First-principles data

tetragonal Y2Pd2In in P4/mbm was studied in DFT-r2SCAN, where its cell volume per atom equals 22.0 A^3/atom. In experiments on Cs2In2(Te4O10)(TeO3)2 (P-1), the volume is 17.95 Å³/atom (298 K, diffraction). Cs2In2(Te4O10)(TeO3)2 in P-1 was studied in revTPSS, where its cell volume per atom equals 18.7 A^3/atom. Within rev-vdW-DF2, Mn2GeBr6 in P-31m (P-31m order with 33% unlike pairs) is found to have a cell volume per atom of 27.4 A^3/atom. Within r²SCAN+D3(BJ), monoclinic CsNaZnO2 in C2/c is found to have a cell volume per atom of 16.2 A^3/atom. Within DFT-r2SCAN, trigonal Ni6Zr7S14 in P3 is found to have a cell volume per atom of 17.6 A^3/atom. tetragonal In2GeSe in I-42d was studied in HSE06+D3, where its cell volume per atom equals 28.4 A^3/atom. When unstrained TaC (Fm-3m) is measured, the volume is 11.04 Å³/atom (diffraction). rocksalt tantalum carbide (under biaxial strain of -0.5% in the (110) plane) was studied in PET-OMat-S (machine-learned potential), where its cell volume per atom equals 11.2 A^3/atom. Within B3PW91, Ca2PtH4 in I4/mmm is found to have a cell volume per atom of 12.4 A^3/atom. monoclinic NdTh2Sb3Te in Cc was studied in r²SCAN+rVV10, where its cell volume per atom equals 30.2 A^3/atom. Within DFT-r2SCAN, monoclinic Pd2Pt5Au3Ag in Cm is found to have a cell volume per atom of 16.0 A^3/atom. InGa2P3 in I-4m2 (at 2 GPa) was studied in GAM, where its cell volume per atom equals 22.0 A^3/atom. Experiment gives Eu2Zn2P3 (C2/m) a volume of 21.38 Å³/atom (200 K, diffraction). monoclinic Eu2Zn2P3 in C2/m was studied in DFT-r2SCAN, where its cell volume per atom equals 20.7 A^3/atom. rhombohedral RbCu2SbBr6 in R-3 was studied in r²SCAN+rVV10, where its cell volume per atom equals 34.1 A^3/atom. tetragonal Zr4PtCu in I422 was studied in DFT-r2SCAN, where its cell volume per atom equals 19.6 A^3/atom. β-OsP4 in P-1 was studied in PET-OMAD-S (machine-learned potential), where its cell volume per atom equals 15.4 A^3/atom. trigonal MgBeZnSe3 in P3m1 was studied in MACE-MPA-0 (machine-learned potential), where its cell volume per atom equals 22.7 A^3/atom.